Simulation summary

Formula & Space group & Case & observed & Theory & Volume [Å³/atom] \\
\hline
Cs$_2$MnRhH$_6$ & P-3m1, no. 164 & - & - & r²SCAN & 18.2 \\
Pb$_3$Sn$_2$S$_4$Se & R3m, no. 160 & -1.6% (0001) biaxial strain & - & PET-OMAD-S (machine-learned potential) & 25.1 \\
Ra2CaPoO6 & Fm-3m & - & - & r²SCAN & 16.4 \\
LaZrCu & Cmcm, no. 63 & - & - & r²SCAN & 23.7 \\
PtC$_{10}$N$_2$H$_8$Br$_2$Cl$_2$ & P-1, no. 2 & - & volume 13.07 Å³/atom (150 K, diffraction) & r2SCAN+rVV10 & 12.7 \\
WCo$_3$Si$_5$ & I-4m2, no. 119 & - & - & r²SCAN & 13.1 \\
TcF4 & I4/mmm & - & - & optB86b-vdW & 12.4 \\
Co2GaGe & Fm-3m & - & - & r²SCAN & 11.8 \\